Computed values

TiW intermetallic [P4/nmm, No. 129] / DFT (r2SCAN) / V/N: 16.4 Å³/atom
orthorhombic Cu2GeSe3, Bi substitutional on Se (next to 3 Cu and 1 Ge), 1-in-15 replacement / vdW-DF2 (remark: doubtful: it includes the strain energy of another functional's geometry) / substitution energy E_sub: 1.22 eV
spinel ZnMn2O4 / BEEF-vdW (remark: without LO-TO splitting) / highest-frequency Γ mode without LO–TO splitting: 630 cm⁻¹ [experimental value: highest zone-centre phonon 679 cm⁻¹ (tetragonal spinel, ceramic, 300 K, micro-Raman scattering)]
1T-VSe2 [P-3m1, No. 164] / rVV10 / V/N: 20.8 Å³/atom
C8H14F2O5 [P-1] / r2SCAN+rVV10 shifted to the HSE06 gap / zero-frequency electronic refractive index: 1.53 / high-frequency dielectric constant: 2.34 / real part of the complex refractive index at 589 nm: 1.54 / double refraction at long wavelengths: 0.025 / optical anisotropy Δn (589 nm): 0.025 / Abbe no.: 82
Pd4GaBi [Pmna] / DFT (r2SCAN) / ε2^inter(3 eV): 11 / ε2^inter(5 eV): 7.0
Y2CmN3 [P-3m1, No. 164] / DFT (r2SCAN) / n(N 2p) per atom summed over filled states: 4.1 / occupied N 2p band centre relative to EF: -2.44 eV
MgTiCo2 [P4/mmm] / DFT (r2SCAN) / ε2^inter(3 eV): 17 / ε2^inter(5 eV): 8.6